Simulation summary

r²SCAN+rVV10 gives non-crystalline Al0.75La0.25O1.27N0.16 (remark: a learned potential made the glass) a density of 4.179 g/cm³, a Young's modulus of 125.942 GPa, a mean coordination of the cations of 4.963, a mean bond length of 2.061 Å and a formation energy of -3.146 eV/atom.

r²SCAN predicts that orthorhombic ThPr2S5 (space group No. 62) has a static permittivity of 18.9.

r²SCAN predicts that cubic Mo3As (space group No. 223) has a bulk modulus of 250 GPa.

r²SCAN predicts that orthorhombic AlFe3Mn4 (space group No. 71) has a calculated band gap of 0.00 eV.

r²SCAN+rVV10 predicts that P63/mmc Ti2AlC(0001) on P6/mmm YB2(10-11) has a work of separation of 3.41 J/m², a shortest distance across of 2.22 Å and a contact potential of 1.22 eV.

G₀W₀@r²SCAN predicts that rhombohedral Ac4GeSe3 (space group No. 166) (start: r²SCAN) has a lifetime of electrons at 2 eV by G0W0 of 4.6 fs, an inelastic mean free path of electrons at 2 eV by G0W0 of 2.7 nm, a lifetime of holes at 2 eV by G0W0 of 3.8 fs, an inelastic mean free path of holes at 2 eV by G0W0 of 0.62 nm and an inelastic mean free path of electrons at 5 eV by G0W0 of 0.4 nm.

HSE06 predicts that rhombohedral CaSnH12P6O12 (space group No. 148) has a calculated band gap of 6.11 eV.

r²SCAN gives orthorhombic GaPd2Tb (space group No. 62) an electrons per atom (filled shells, Ga 4p) of 2.3 and a band centre from the Fermi level (filled shells, Ga 4p) of -2.91 eV.

r²SCAN+U+rVV10 gives triclinic MnTl2RbI6 (space group No. 1) a states at the Fermi level per eV per atom of its element (Tl 6s) of 0.22, a states at the Fermi level per eV per atom of its element (Tl 6p) of 0.022, a states at the Fermi level per eV per atom of its element (Mn 3d) of 0.022 and a states at the Fermi level per eV per atom of its element (I 5p) of 0.19.

HISS gives trigonal ordered Ga0.5Al1.5NAs (space group No. 156) a volume of 15.9 Å³/atom.

r²SCAN+rVV10 predicts that monoclinic Sn2UCl8 (space group No. 12) has an electron mass (along b) of 3.4 m_e and an electron mass (along a) of 3.7 m_e.

r²SCAN+rVV10 predicts that C16H32CoN2O16P4 (space group P-1) has a site moments (Co) of 2.61 μB.

r²SCAN predicts that μ-Co7Nb6 (space group No. 166) (remark: without LO-TO splitting) has a top optical phonon of 321 cm-1.

PBEsol+D3(BJ) predicts that monoclinic Cd2BaK2Te4 (space group No. 12) (remark: doubtful: it includes the strain energy of another functional's geometry) has an energy of formation of -0.93 eV/atom.

HSE06 gives monoclinic RhBiBr6 (space group No. 5) a calculated least direct gap of 2.50 eV, a calculated band gap with spin-orbit coupling of 2.16 eV and a calculated least direct gap with spin-orbit coupling of 2.34 eV.

r²SCAN gives rhombohedral Zn2Au2Mg2Sr (space group No. 166) a bulk modulus of 59 GPa.

r²SCAN+U and HSE06 predicts that InCrTeO6 (space group P-31c) has a highest polar longitudinal frequency of 749 cm-1.

r²SCAN+rVV10 gives tetragonal SnLa2CaN (space group No. 123) a reflectance (450 nm) of 43 %, a reflectance (550 nm) of 38 %, a reflectance (633 nm) of 37 % and a reflectance (650 nm) of 36 %.

PBEsol predicts that monoclinic magnesium metavanadate (MgV2O6) (space group No. 12) (-2.4% [100] uniaxial strain) (remark: doubtful: a label or description may not fit the structure that was computed) has a lowest optical phonon at the zone centre (negative if imaginary) of 106.0 cm⁻¹ and a mean electronic relative permittivity of 4.182.

r²SCAN predicts that orthorhombic SnSc2O (space group No. 62) has a field gradient Vzz (Sn) of 21.5 ×10²¹ V/m², a field gradient's asymmetry (Sn) of 0.87, a field gradient Vzz (O) of -0.65 ×10²¹ V/m², a field gradient's asymmetry (O) of 0.37, a quadrupole coupling size (O) of 0.402 MHz and a highest NQR line (O) of 0.117 MHz.

PBEsol gives A15 AuTa3 (space group No. 223) (-1.2% [110] uniaxial strain) a volume of 17.3 Å³/atom. Experimentally, unstrained AuTa3 (Pm-3n) has a volume of 17.78 Å³/atom (diffraction).

r²SCAN+rVV10 gives triclinic Zn3Co2Sb4 (space group No. 2) a density of 8.05 g/cm³, an energy above competing phases of 103 meV/atom, a cohesive energy of 2.93 eV/atom and a states at Fermi level of 0.19 per eV per atom.

r²SCAN+rVV10 predicts that cubic ScAuSn(110) deposited on rhombohedral RbNdSe2(10-14) has a work of separation of 0.89 J/m², a shortest distance across of 2.64 Å and an interface dipole of 1.44 eV.

r²SCAN gives orthorhombic AlAgSbS4 (space group No. 74) a bulk modulus of 73 GPa.

r²SCAN+rVV10 and r²SCAN gives monoclinic AlCdAgTe3 (space group No. 8) (remark: signs depend on the cell's orientation) a piezoelectric strain coefficient (d11) of 3.7 pC/N, a piezoelectric strain coefficient (d12) of -1.8 pC/N, a piezoelectric strain coefficient (d13) of -1.6 pC/N, a piezoelectric strain coefficient (d15) of -1.8 pC/N, a piezoelectric strain coefficient (d24) of -1.1 pC/N and a piezoelectric strain coefficient (d26) of -4.4 pC/N.

r²SCAN predicts that hexagonal Ta7Cu3O19 (space group No. 176) has a strongest Raman line of 597 cm-1, a strongest Raman line percent of area of 37, a strongest Raman line efficiency of 1300 ×10⁻⁹ per cm per sr, a total Raman efficiency of 3500 ×10⁻⁹ per cm per sr and a mean electronic permittivity of 6.07.

r²SCAN+U gives orthorhombic Ba2CoSe2O6Cl2 (space group No. 58) a rms displacement at 298 K (O, a) of 0.116 Å, a rms displacement at 298 K (O, b) of 0.123 Å and a rms displacement at 298 K (O, c) of 0.111 Å.

G0W0 with spin-orbit coupling gives monoclinic SbB3O6 (space group No. 5) a calculated band gap of 6.53 eV.

r²SCAN+rVV10 predicts that trigonal Eu2KCl6 (space group No. 162) has a magnetisation of 0.53 T and a spin polarisation at Fermi level of 100 %.

r²SCAN gives Cu2CdHfS4 (space group P-42m) a shear modulus of 17 GPa and a Young's modulus of 46 GPa.

PET-OMat-S (machine-learned potential) predicts that cubic RhRuZrAg (space group No. 216) has a lowest optical phonon at the zone centre (negative if imaginary) of 126.5 cm⁻¹.

HSE06 gives Zn4SeS3 (space group R3m) a calculated band gap of 2.64 eV.